Simulation summary

| Compound | Symmetry | System | lab value | Method | Cell volume per atom [A^3/atom] |
|---|---|---|---|---|---|
| LiZnN | F-43m | - | volume = 9.67 Å³/atom (diffraction) | LAK | 9.9 |
| potassium lead scandium bromide KPbScBr₆ | P3̄1c | - | - | r2SCAN+rVV10 | 34.8 |
| AlTi2AsO8 | I-42d | - | - | HSE | 10.6 |
| B2 RhSm | - | - | volume = 20.78 Å³/atom (diffraction) | r²SCAN | 21.0 |
| zirconium niobium aluminum carbide ZrNbAlC | P6̄m2 | - | - | r²SCAN | 15.8 |
| RhSbS | P213 | - | - | r²SCAN | 18.7 |
| cesium silver telluride CsAgTe | P6₃/mmc | - | - | WC | 36.0 |
| Ba-Sr-Ag compound BaSrAg₂ | Amm2 | - | - | r²SCAN | 34.1 |
| strontium manganese germanide SrMn₂Ge₂ | Fmmm | - | - | r²SCAN | 20.9 |
| La-Pt-Cu compound La₂Pt₂Cu | Immm | - | - | r²SCAN | 22.2 |
| CrCa₂O₃Cl | P4/nmm | - | - | rVV10 | 14.4 |
| V-Co compound V₂Co | I4/mcm | - | - | HSE | 12.2 |
| Sr2Mg3ZnP4 | C2/m | - | - | LAK | 22.8 |
| Er-Mn-Al compound Er₂MnAl₃ | R3̄m | - | - | r²SCAN | 19.5 |
| barium silver oxide BaAg₂O₂ | I4₁/amd | - | - | WC | 18.1 |
| Sc10Ge6C | P-31m | - | - | r²SCAN | 19.1 |
| Pd2FeCo | Imm2 | - | - | GGA-PBEsol | 13.0 |
| VGe | P213 | - | - | PET-OMat-S (machine-learned potential) | 14.6 |
| Ce-Ru-In compound Ce₂Ru₂In | Cmmm | - | - | r²SCAN | 22.2 |
| francium zinc fluoride Fr₂ZnF₅ | P4/mmm | +1% axial strain in the [110] direction | - | r²SCAN | 22.8 |
| YLuSi2O7 | C2 | - | - | SevenNet-l3i5 (machine-learned potential) | 13.0 |
| Ba2BiMgS5 | Cmc21 | - | - | r2SCAN+rVV10 | 26.5 |
| ZnS2O7 | P-1 | - | - | GGA-PBEsol | 13.6 |
| rubidium neptunium oxide Rb₂NpO₄ | I4/mmm | - | - | r2SCAN+U | 18.6 |
| sodium calcium yttrium hydride NaCaYH₆ | P6̄ | - | - | r²SCAN | 11.3 |
| BiLiP₂S₆ | P1̄ | - | - | r2SCAN+rVV10 | 21.4 |
| La-Sc compound La₃Sc | Pm3̄m | - | - | r²SCAN | 33.8 |
| Ga | R3̄m | - | Ga (Cmcm): volume = 18.68 Å³/atom (257 K, diffraction) | BEEF-vdW | 23.5 |
| Rh-Au compound RhAu₇ | Fm3̄m | - | - | r²SCAN | 17.0 |
| Hf-Fe-Ir compound Hf₃Fe₈Ir | R3m | - | - | r²SCAN | 14.0 |
| Y-Co-Al compound YCoAl₃ | Pnma | - | - | r²SCAN | 17.3 |
| CeRu4P12 | Im-3 | - | - | r²SCAN | 15.4 |